DFT results

Crystal, Space group, System, Method, Remark, Work function Φ [eV], experiment
Sc3SnB, Pm-3m, "(111) surface, ending in half a plane of B over Sc3Sn", DFT-r2SCAN, -, 4.16, -
rhombohedral Rh3In4 intermetallic, "R-3m, no. 166", "(0001) slab, 21.7 Å thin film", DFT-HSE06, -, 4.24, -
orthorhombic SrCrMn2F8 (strontium chromium manganese fluoride), "Cmmm, no. 65", "(100) slab, 10.5 Å thin film", DFT (LDA), not the ground state, 4.09, -
tetragonal LaNi2Si2 (lanthanum nickel silicide), "I4/mmm, no. 139", "(001) slab, outermost layer half a plane of La, subsurface Si", DFT-r2SCAN, -, 2.19, -
orthorhombic CaPb5 intermetallic, "Cmmm, no. 65", (201) slab, DFT-r2SCAN, -, 3.67, -
Nb4NiGe, I422, "(100) surface, no spin", DFT-r2SCAN, -, 3.47, -
Au3InBi2, Cmcm, (010) surface, DFT-r2SCAN, -, 4.14, -
hexagonal Zr5AgSn3 intermetallic, "P63/mcm, no. 193", (11-22) slab, DFT-r2SCAN, -, 3.95, -
hexagonal ErNi4B (erbium nickel boride), "P6/mmm, no. 191", "(10-11) slab, outermost layer Er, subsurface Ni", DFT-r2SCAN, -, 3.36, -
tetragonal LaIr4B4 (lanthanum iridium boride), "P42/n, no. 86", "(110) slab, outermost layer half a plane of La, subsurface B", DFT-r2SCAN, -, 2.71, -
rhombohedral MoB3 (molybdenum boride), "R-3m, no. 166", "(0001) slab, outermost layer 3 B, subsurface Mo", DFT-r2SCAN, -, 6.14, -
monoclinic NbSe3 (niobium selenide), "P21/m, no. 11", "(001) slab, outermost layer Se, subsurface Se and Se", r2SCAN+rVV10, -, 5.32, -
rhombohedral Ni3Pd2 intermetallic, "R-3m, no. 166", "(01-12) slab, outermost layer half a plane of Ni, subsurface Ni and Pd", DFT-r2SCAN, -, 4.78, -
triclinic ScTi9N9 (scandium titanium nitride), "P-1, no. 2", "(001) slab, outermost layer half a plane of N, subsurface 2 Ti", DFT-r2SCAN, -, 3.57, -
rhombohedral PrPaC2 (praseodymium protactinium carbide), "R-3m, no. 166", (10-14) slab, DFT-r2SCAN, -, 2.82, -
orthorhombic Pt2In3Al intermetallic, "Ibam, no. 72", (411) slab, DFT-r2SCAN, -, 4.17, -
tetragonal SrPt2Zn4 intermetallic, "P42/mnm, no. 136", (111) slab, DFT-r2SCAN, -, 3.32, -
cubic Sc3Zn3O (scandium zinc oxide), "Fd-3m, no. 227", "(100) slab, outermost layer Sc, subsurface 2 Zn", DFT-r2SCAN, -, 3.70, -
Mn5Si3-type Si3Y5, -, (0001) slab, DFT-r2SCAN, -, 2.35, Si3Y5 (P63/mcm): work function 3.5 eV
orthorhombic La2Pd3Al5 intermetallic, "Ibam, no. 72", "(010) slab, outermost layer Al, subsurface LaPd", DFT-r2SCAN, -, 3.83, -
orthorhombic Ru2Si (ruthenium silicide), "Pnma, no. 62", "(100) slab, outermost layer Ru, subsurface Ru and Si", DFT-r2SCAN, -, 4.43, -
orthorhombic MnZn2N3 (manganese zinc nitride), "Cmc21, no. 36", "(100) slab, 14.1 Å thin film", DFT-PBEsol, not the ground state, 4.28, -
skutterudite NiSb3, -, "(100) slab, outermost layer Sb, subsurface Ni", DFT-r2SCAN, -, 4.61, -
DyMgIn, P-62m, "(0001) surface, ending in Mg3In2 over Dy3In", DFT-r2SCAN, -, 3.88, -
LaPd2In, P63/mmc, "(10-10) surface, ending in half a plane of In over LaPd2", DFT-r2SCAN, -, 3.63, -
monoclinic AgSn2Bi intermetallic, "P21/m, no. 11", "(100) slab, 7.9 Å thin film", DFT-r2SCAN, -, 4.05, -
tetragonal MnZn2 intermetallic, "I4/mmm, no. 139", (103) slab, DFT-r2SCAN, -, 4.44, -
monoclinic FeV2S4 (iron vanadium sulfide), "C2/m, no. 12", "(100) slab, outermost layer half a plane of Fe, subsurface S", DFT-r2SCAN, -, 4.33, -
Sc6GeTe3Se2, C2/m, "(10-1) surface, ending in Sc over 2 Sc", DFT-r2SCAN, -, 3.38, -
orthorhombic TiNb2Ru6Al3 intermetallic, "Immm, no. 71", "(001) slab, 6.5 Å thin film", DFT-r2SCAN, -, 4.56, -
tetragonal MnCoAl2 intermetallic, "P4/mmm, no. 123", "(100) slab, outermost layer MnCo, subsurface 2 Al", DFT-r2SCAN, -, 4.01, -
monoclinic Ta2Mo2C3 (tantalum molybdenum carbide), "C2/m, no. 12", (101) slab, DFT-r2SCAN, -, 3.87, -